formula, symmetry, case, theory, volume per atom [Å3/atom], measured
AlIn₂Ga₅As₇Sb, Pm, -, DFT (PBEsol), 25.0, -
In2GaAlP4, R3m, -, GFN1-xTB (tight binding), 24.0, -
CaZn₃SeTe₃, R3m, under 6 GPa, DFT (PBEsol), 26.6, -
CsIn₂TiCl₆, C2/m, -, r²SCAN+U+rVV10, 31.5, -
CdHg2Se3, P3m1, -, DFT (PBEsol), 28.6, -
Tl₃PaPu₂S₆, C2/m, -, r²SCAN+rVV10, 26.9, -
Y2PdAl6, P-3m1, -, DFT (PBEsol), 18.7, -
Ta₂MoO₈, Cmm2, -, PET-MAD-S 1.6 (machine-learned potential), 13.8, -
lepidocrocite (FeO(OH)), Cmc2₁, -, r²SCAN+U+rVV10, 9.2, volume = 9.31 Å³/atom (diffraction)
ScRh5Al7, Imm2, -, DFT (PBEsol), 15.1, -
Zr₆CoZn, I4/mmm, -, r2SCAN meta-GGA, 20.4, -
InGa₅Al₂P₈, R3m, -, DFT (PBEsol), 20.8, -